Calculated properties

crystal & space group & case & method & remark & result & experimental value \\
\hline
B$_2$NAs & P$\bar{4}$m2 & -2% biaxial strain in the (001) plane & optB86b-vdW & - & theoretical E$_{gap}$ 0.00 eV & - \\
AlW$_2$ & Fmmm & - & r2SCAN+rVV10 & doubtful: it includes the strain energy of another functional's geometry & heat of formation 0.02 eV atom⁻¹ & - \\
4H-SiC, doped with 10^18.9 cm⁻³ Al, grown at 2175 °C with anion share 1 and 10^−1 bar of hydrogen & - & - & VASP (PBEsol with hybrid band edges) & hydrogen from H2 or its compound with the anion, whichever gives it the lower chemical potential & common logarithm of the number of holes per cubic centimeter 16.55; compensating charge density (log10 of the value in cm⁻³) 15.41; chemical potential excess over saturation -1.16 eV & - \\
Mg$_5$ZnBi$_3$Sb & P3m1 & - & HSE06+D3 & - & heat of formation -0.29 eV atom⁻¹ & - \\
CoPdNi & P3m1 & - & PBEsol & - & bulk modulus B$_0$ 217 GPa & - \\
Ge$_3$C & P$\bar{4}$m2 & - & PBEsol & without LO-TO splitting & ω$_{max}$(Γ) 551 1/cm & - \\
Hg$_4$I$_7$Br & Pmm2 & - & r2SCAN+D3 & - & theoretical density 6.13 g/cm3; decomposition energy (negative if stable) 8 meV atom⁻¹ & - \\
PbThI$_6$ & P312 & - & HSE06 with spin-orbit coupling & - & Rashba spin-orbit coupling parameter at the top of the valence band in HSE06 0.64 eV Å; overall proportion of CBM spin polarization along one axis from HSE06 69 %; HSE06 lowest direct band gap minus fundamental band gap, both including spin–orbit coupling 0.03 eV; HSE06-calculated overall uniaxial share of spin polarisation at the valence band edge 50 %; valley splitting energy at the top of the valence band with the HSE06 hybrid functional 0.000 meV & - \\
KNiIn4 & P4/nbm & - & r2SCAN & - & cell volume per atom 28.2 Å³/atom & - \\
Sc$_2$PdPt & P4/mmm & - & r2SCAN & - & magnetization M 0.00 Bohr magnetons per atom & - \\
beta-cristobalite SiO$_2$ & I$\bar{4}$2d & +1% biaxial strain in the (001) plane & PBEsol & doubtful & Tr(κ$_L$)/3 at 300 K 8.789 W m-1 K-1; lattice thermal conductivity perpendicular to the c axis at 300 K 9.119 W m-1 K-1; c-axis lattice thermal conductivity at 300 K 8.130 W m-1 K-1; average κ$_L$ at 300 K (isotopically pure) 8.802 W m-1 K-1 & unstrained SiO2 (amorphous, vitreous silica): thermal conductivity = 1.4 W/(m K) (298 K); unstrained SiO2 (α-quartz, P3121): thermal conductivity = 6.23 W/(m K) (single crystal, in the basal plane, 323 K), thermal conductivity = 12 W/(m K) (along c, 273 K) \\
FeCoSi & P3m1 & - & r2SCAN & - & theoretical density 7.40 g/cm3; decomposition energy (negative if stable) 25 meV atom⁻¹; cohesive energy E$_c$ 5.05 eV atom⁻¹; total density of states (TDOS) at E$_F$ 0.23 per eV per atom & - \\
K$_2$LiAlP$_2$ & Ibam & - & r2SCAN+rVV10 & - & heat of formation -0.80 eV atom⁻¹ & - \\
Na$_2$HgO$_2$ & I4/mmm & - & HSE06 & - & theoretical direct band gap 2.99 eV & - \\
NbRhB & P$\bar{6}$2m & - & r2SCAN & - & theoretical density 9.29 g/cm3; decomposition energy (negative if stable) 135 meV atom⁻¹; cohesive energy E$_c$ 6.60 eV atom⁻¹; total density of states (TDOS) at E$_F$ 0.65 per eV per atom & - \\
LaTc3Si2 & P6/mmm & - & r2SCAN & - & heat of formation -0.39 eV atom⁻¹ & - \\
Janus PtSSe & P3m1 & ultrathin sheet, 5 layers & PBE+D3(BJ) & - & energy of cleavage 0.76 J/m2 & - \\
CoAlO$_3$ & R3c & no spin & r2SCAN+U & - & rigidity modulus 167 GPa; E 414 GPa & - \\
SnSi$_7$ & R3m & - & PBEsol & - & cell volume per atom 21.6 Å³/atom & - \\
β-HfNI & - & - & a calculation of effective masses (r2SCAN on HSE06+D3's structure, without spin-orbit coupling) & - & avg. m$_h$* 0.63 mₑ; DOS effective mass of electrons m$_{de}$ 3.01 mₑ; electron effective mass in the lightest direction 0.63 mₑ; maximum directional electron effective mass 17.29 mₑ; energy separation to the next conduction band at the CBM 1.38 eV; hole density-of-states effective mass 1.41 mₑ & - \\
Zr3Tl & Pm-3m & - & r2SCAN & - & theoretical density 8.87 g/cm3; cohesive energy E$_c$ 4.94 eV atom⁻¹; total density of states (TDOS) at E$_F$ 0.74 per eV per atom & - \\
CaCrO3 & Pnma & double counting: following, kelvin: 600 & PBEsol+DMFT at 600 K & - & magnetic-ion character at the poorer band edge in DMFT, set to 0 if gapless or if a wide band determines the gap 0.0 % & - \\
hexagonal LaBr$_3$ & P6$_3$/m & - & HSE06@PBE & - & theoretical minimum direct band gap 5.536 eV & band gap = 5.9 eV \\
LaMg$_2$Ga$_2$ & I4/mmm & - & r2SCAN & - & magnetization M 0.00 Bohr magnetons per atom & - \\